formula; symmetry; system; functional; result; measured
monoclinic Ba2Zn2Al; C2/m; -; DFT (LDA); electronic density of states near the Fermi level (within about 0.4 eV) 0.696 states/eV per atom; -
triclinic RuGe4P4; P1; -; DFT (r2SCAN); "elastic modulus c24 28.6 GPa; elastic modulus c25 -16.0 GPa; elastic modulus c26 -10.9 GPa; elastic modulus c34 -10.9 GPa; elastic modulus c35 15.4 GPa; elastic modulus c36 4.6 GPa"; -
film of cubic barium fluoride (110) on tetragonal magnesium silicon arsenide (001); -; -; r2SCAN+rVV10 with HSE06 band edges; "valence-band edge of BaF2 above that of MgSiAs2 -4.22 eV; conduction-band edge of BaF2 above that of MgSiAs2 2.85 eV"; -
Ba2MgSe2Cl2; I4/mmm; on the lattice of Ba2MgS2Cl2; evGW0@r2SCAN; calculated band gap 3.24 eV; -
rhombohedral Ba2Sr2Zn3; R-3m; -; DFT (r2SCAN); "ε2^inter(0.5 eV) 75; ε2^inter(0.75 eV) 43; ε2^inter(1 eV) 26; ε2^inter(1.25 eV) 17; ε2^inter(1.5 eV) 12; ε2^inter(2 eV) 9.6"; -
cubic MgTiRuIr; F-43m; +2% (111) biaxial strain; hybrid DFT (HSE06); atomic volume 14.7 Å³/atom; -
tetragonal Li2SrGeS4; I-42m; Li antisite on the Ge site, in the growth environment that most promotes this defect; r2SCAN with HSE06 band edges; defect formation energy of the -3 charge state for EF at the valence band edge 8.15 eV; -
trigonal AgIrTeO6; P-31c; evaluated at temperature T = 600 K; DFT (r2SCAN); "median group velocity of heat-carrying phonons along the direction of lowest thermal conductivity 1.1 km s⁻¹; median phonon scattering time for heat-carrying modes in the direction of poorest heat conduction 6.1 ps"; -
La2CoPdO6; R-3; -; r2SCAN+U shifted to the HSE06 gap; "long-wavelength index of refraction 2.65; electronic part of the relative permittivity (εel) 7.04; real part of the complex refractive index at 589 nm 3.05; birefringence Δn at long wavelengths 0.071; 589 nm birefringence 0.062; lowest photon energy with direct absorption coefficient α_dir ≥ 1 μm⁻¹ 2.51 eV"; -
monoclinic CaScAg6; C2/m; -; DFT (r2SCAN); "ε1 at 633 nm -5.4; ε″(633 nm) 11"; -
triclinic Au4Se4IBr3; P1; -; DFT (r2SCAN); softest optical mode frequency at q = 0 (negative if unstable) 15.62 1/cm; -
monoclinic MoO2; -; -; DFT (r2SCAN); ΔHf -2.11 eV per atom; formation enthalpy -587.9 kJ/mol, or -2.031 eV/atom (298 K, Kubaschewski thermochemical tables)
Ti3Nb3Sn2; R32; (10-10) surface; DFT (r2SCAN); specific surface energy 1.85 J/m²; -
cubic K2Pt(111)/rhombohedral MgPSe3(0001); -; -; r2SCAN+rVV10; "ideal work of separation (W_sep) 0.243 J/m²; minimum atom–atom distance between film and substrate 3.28 angstrom; interface dipole potential step ΔV -0.911 eV"; -
cubic AcCuO3; Pm-3m; -; DFT (r2SCAN); electronic density of states N(EF) with SO coupling 0.07 per eV per atom; -
BaDy2O4; Pnma; at 600 K; DFT (r2SCAN); "ω at 50% κph accumulation (100 nm grains) 68 1/cm; ω at 90% κph accumulation (100 nm grains) 145 1/cm"; -